Experimental results

| composition | volume of the unit cell [Å³], measured |
|---|---|
| La2Pb4O7 (P-1, 26 atoms per cell, 293 K, diffraction) | 508.8 |
| YRh3B (Pm-3m, 5 atoms per cell, powder) | 72.38 |
| CaZn2As2H8O12 (Pc, 50 atoms per cell, diffraction) | 543.4 |
| Mn23C6 (Cr23C6 type, Fm-3m, 116 atoms per cell, X-ray diffraction) | 1194 |
| CeCu5Au (Pnma, 28 atoms per cell, diffraction) | 434.8 |
| NaGa4Au2 (Pnma, Z = 4, 293 K, diffraction) | 533.5 |
| C10H10Cl6N2O2U (P-1, Z = 1, 293 K, diffraction) | 461.7 |
| KBCF6 (P21/c, Z = 4, diffraction) | 491.3 |
| ErOCl (P4/nmm, Z = 2, powder, Guinier XRD) | 99.04 |
| TiP2O7 (K6_1, Pa-3, Z = 4) | 474.6 |
| RhSe2 (pyrite, Pa-3, Z = 4) | 216.2 |
| LiH2BrO (Cmcm, 40 atoms per cell, diffraction) | 512.1 |
| ZrAs2 (orthorhombic PbCl2-type, Pnma, 12 atoms per cell, Pnma setting, quoted from earlier crystallographic work) | 226.6 |
| InAs (F-43m, 8 atoms per cell) | 222.4 |
| BaV2Cu2O8 (I-42d, Z = 8, diffraction) | 1323 |
| LaPdGe3 (BaNiSi3 type, I4mm, Z = 2) | 200.1 |